formula	space group	system	theory	remark	result	observed
monoclinic MgCoO2	P21/m, no. 11	T = 300 K	r2SCAN+U	-	phonon thermal conductivity in the a direction inside one 100 nm grain 7.3 W m-1 K-1; phonon thermal conductivity in the b direction inside one 100 nm grain 11 W m-1 K-1; lattice contribution to the thermal conductivity along c within one grain of size 100 nm 8.1 W m-1 K-1	-
hexagonal TiCoGe	P-62m, no. 189	-	r2SCAN meta-GGA	-	elastic shear modulus 85.8 GPa; Young modulus 220 GPa; Poisson's ratio (μ) 0.28; crystallographic density Dx 7.27 g/cc; bulk modulus under hydrostatic loading 168 GPa; universal anisotropy index A^U 0.42	-
tetragonal CaIr2P	I41/amd, no. 141	-	r2SCAN meta-GGA	-	V/N 17.3 Å³/atom	-
CeNi2B2C	I4/mmm	-	DFT (PBEsol)	-	crystallographic density Dx 7.422 g/cc; mean nearest-neighbour distance 1.861 Å; lattice parameter a 3.591 Å; unit cell dimension c 10.10 Å; mean distance between the cerium site and the 4 closest atoms 2.539 Å	a = 3.637, c = 10.224 Å (diffraction)
tetragonal HfAg5	P4/mmm, no. 123	-	r2SCAN+rVV10	doubtful: it includes the strain energy of another functional's geometry	formation energy from the elements 0.04 eV/atom	-
tetragonal HfZrCO	P4/mmm, no. 123	with the lattice vectors of HfZrCN	DFT-LDA	-	computed Eg 0.00 eV	-
rhombohedral Ta2VC2	R-3m, no. 166	(11-20) surface, t_film = 9.2 Å	DFT (PBEsol)	-	computed Eg 0.00 eV	-
rhombohedral MnTiF6·6H2O	R-3, no. 148	-	r2SCAN+U+rVV10	-	E_VBM − E_VBM(opposite spin) 2.32 eV; width of the fully spin-polarized energy window above the CBM 0.01 eV	-
monoclinic CdZn2Be2S5	P21, no. 4	-	r2SCAN+rVV10	-	V/N 18.1 Å³/atom	-
cubic Mg2Si	-	-	sX-LDA	-	computed Eg 0.29 eV	band gap 0.8 eV (approximate value)
amorphous Nb2O5–Ta2O5 (50 mol% Nb2O5, 50 mol% Ta2O5)	-	-	r2SCAN+rVV10	a learned potential made the glass	harmonic cV at 500 K 0.434 kJ/(kg K); harmonic cV at 600 K 0.450 kJ/(kg K)	-
cubic Ba2InRuO6	Fm-3m, no. 225	-	HSE06 hybrid DFT	-	computed Eg 2.57 eV	-
chalcopyrite CuAlS2	-	-	HSE06 hybrid DFT	-	HSE06 BTE lattice thermal conductivity κL in the best-conducting direction at room temperature 6.12 W m-1 K-1; increase in lattice thermal conductivity on isotopic purification at room temperature (HSE06) 0.35 %	-
orthorhombic MgCoCrS4	Imma, no. 74	neutral cobalt vacancy (VCo), 28-site supercell, all Δμ = 0 relative to the elemental phases	HSE06 hybrid DFT	doubtful: it includes the strain energy of another functional's geometry	formation energy E_f 5.34 eV	-
tetragonal VCoPd6	P4/mmm, no. 123	-	r2SCAN meta-GGA	-	bulk modulus K 183 GPa	-
tetragonal Ni7InGe2	I4/mmm, no. 139	-	r2SCAN meta-GGA	-	plasma frequency 3.65 eV; rms Fermi velocity ⟨v_F²⟩^(1/2) 4.00 ×10⁵ m/s; figure of merit ρ0λ 16.1 ×10⁻¹⁶ Ω m²; smallest intraband plasma frequency 3.43 eV; ħω_p (max) 4.05 eV; product of bulk resistivity and mean free path (ρ0λ) along the optimal axis 12.7 ×10⁻¹⁶ Ω m²	-